First-principles data

1. pyrite-type palladium diarsenide: DFT (r2SCAN) ⟨ε_2^inter⟩ (λ = 800–2500 nm) 29.3, average 700–1350 nm optical absorption per particle volume for a small spherical nanoparticle in water 2.9 μm² per μm³, average 400–700 nm optical absorption per particle volume for a small spherical nanoparticle in water 8.6 μm² per μm³
2. Ca2AsCl (R-3m): DFT-PBEsol bulk modulus B_0 36 GPa
3. zinc blende boron phosphide, at 8 GPa: PET-MAD-S 1.6 (machine-learned potential) V/N 11 A^3/atom; vs experiment: BP (F-43m) at ambient pressure: volume 11.68 Å³/atom (diffraction)
4. CdZn₄Se₅ (R3m, no. 160), Sb-on-Se substitution (site 3 of 5), 20% Sb: DFT-PBEsol computed energy separation between the highest filled and lowest empty states 0.000 eV
5. CsAgF₃ perovskite, +4.5% biaxial strain in the (001) plane: DFT (r2SCAN) density of states within about 0.2 eV of the Fermi energy 0.201 states/eV per atom, strain energy 8.880 meV per atom, mean in-plane stress σ_∥ (positive = tensile) 1.899 GPa
6. Pr₂Ga (P6₃/mmc, no. 194): DFT (r2SCAN) V/N 29 A^3/atom; vs experiment: Pr2Ga (Pnma): volume 28.10 Å³/atom (diffraction)
7. LiCdSb (P6₃mc, no. 186): r²SCAN+rVV10 V/N 24 A^3/atom
8. BiMnO3 (C2/c): DFT-PBE ΔE_f -1.4 eV per atom
9. LiBO2 (I-42d), temperature: 300: Boltzmann equation in r²SCAN average κ_L (r2SCAN, 300 K) 35.22 W/mK, lattice thermal conductivity along the least conductive direction at 300 K (BTE, r2SCAN) 33.95 W/mK, average frequency-normalised phonon broadening at 300 K at the r2SCAN level 0.8 %, ratio of coherence conductivity κ_c to total lattice thermal conductivity κ_L at 300 K (BTE with the r2SCAN functional) 1 %
10. LiNi₆CoO₈ (Fm3̄m, no. 225): r²SCAN+U theoretical density 6.34 g/cm3
11. GaAlSeS (P3m1, no. 156), +1.2% biaxial strain in the (0001) plane: GW (G0W0 from PBE) computed band gap 2.0 eV
12. NaGe₆As₆ (C2/m, no. 12): DFT (r2SCAN) V/N 24 A^3/atom